Within a hybrid's calculation of manganese's light (HSE06 ΔSCF on r2SCAN+U's structure, scaled to measurement), ordered Mg0.8Zn0.2Se (No. 160) is found to have an energy of Mn²⁺'s emission of 2.206 eV.

Mg4O3(OH)2 (No. 164) was studied in a hybrid's calculation of manganese's light (HSE06 ΔSCF on r2SCAN+U's structure, scaled to measurement), where its energy of Mn²⁺'s emission equals 1.697 eV.

ZnSO4 (No. 216) was studied in a hybrid's calculation of manganese's light (HSE06 ΔSCF on r2SCAN+U's structure, scaled to measurement), where its energy of Mn²⁺'s emission equals 2.586 eV.

MgAs2O6 (P-31m) was studied in a hybrid's calculation of manganese's light (HSE06 ΔSCF on r2SCAN+U's structure, scaled to measurement), where its energy of Mn²⁺'s emission equals 2.057 eV.

PdF2-type MgF2 was studied in a hybrid's calculation of manganese's light (HSE06 ΔSCF on r2SCAN+U's structure, scaled to measurement), where its energy of Mn²⁺'s emission equals 2.196 eV.